{"formula": "Li2CuCoO4", "sg": "R-3m, #166", "xc": "harmonic phonons (r²SCAN+U, with PBEsol+U's Born charges)", "r2SCAN+U vibrational entropy S_vib at 298 K [J/(mol K)]": 112.8, "lowest phonon frequency at cell-doubling wave vectors (r2SCAN+U, negative if imaginary) [1/cm]": 58, "ratio of upper to lower edge of the lowest phonon band gap (r2SCAN+U, 1 if no gap)": 1, "highest zone-centre mode frequency from r²SCAN+U, neglecting LO–TO splitting [1/cm]": 644, "frequency of the most unstable phonon mode from r²SCAN+U (negative, or 0 if all modes are stable) [1/cm]": 0, "lowest optical phonon frequency at Γ from r2SCAN+U (negative if imaginary) [1/cm]": 85}
{"formula": "CuCrF6", "sg": "R-3, #148", "xc": "harmonic phonons (r²SCAN+U, with PBE+U's Born charges)", "r2SCAN+U vibrational entropy S_vib at 298 K [J/(mol K)]": 160.0, "lowest phonon frequency at cell-doubling wave vectors (r2SCAN+U, negative if imaginary) [1/cm]": 99, "ratio of upper to lower edge of the lowest phonon band gap (r2SCAN+U, 1 if no gap)": 1, "highest zone-centre mode frequency from r²SCAN+U, neglecting LO–TO splitting [1/cm]": 534, "frequency of the most unstable phonon mode from r²SCAN+U (negative, or 0 if all modes are stable) [1/cm]": 0, "lowest optical phonon frequency at Γ from r2SCAN+U (negative if imaginary) [1/cm]": 170}
{"formula": "γ-LiFeO2", "sg": "I41/amd", "xc": "harmonic phonons (r²SCAN+U, with PBE+U's Born charges)", "r2SCAN+U vibrational entropy S_vib at 298 K [J/(mol K)]": 66.8, "lowest phonon frequency at cell-doubling wave vectors (r2SCAN+U, negative if imaginary) [1/cm]": 116, "ratio of upper to lower edge of the lowest phonon band gap (r2SCAN+U, 1 if no gap)": 1, "highest zone-centre mode frequency from r²SCAN+U, neglecting LO–TO splitting [1/cm]": 535, "frequency of the most unstable phonon mode from r²SCAN+U (negative, or 0 if all modes are stable) [1/cm]": 0, "lowest optical phonon frequency at Γ from r2SCAN+U (negative if imaginary) [1/cm]": 145, "lab value": "LiFeO2 (Fm-3m): standard entropy 75.36 J/(mol K) (298 K, adiabatic calorimetry)"}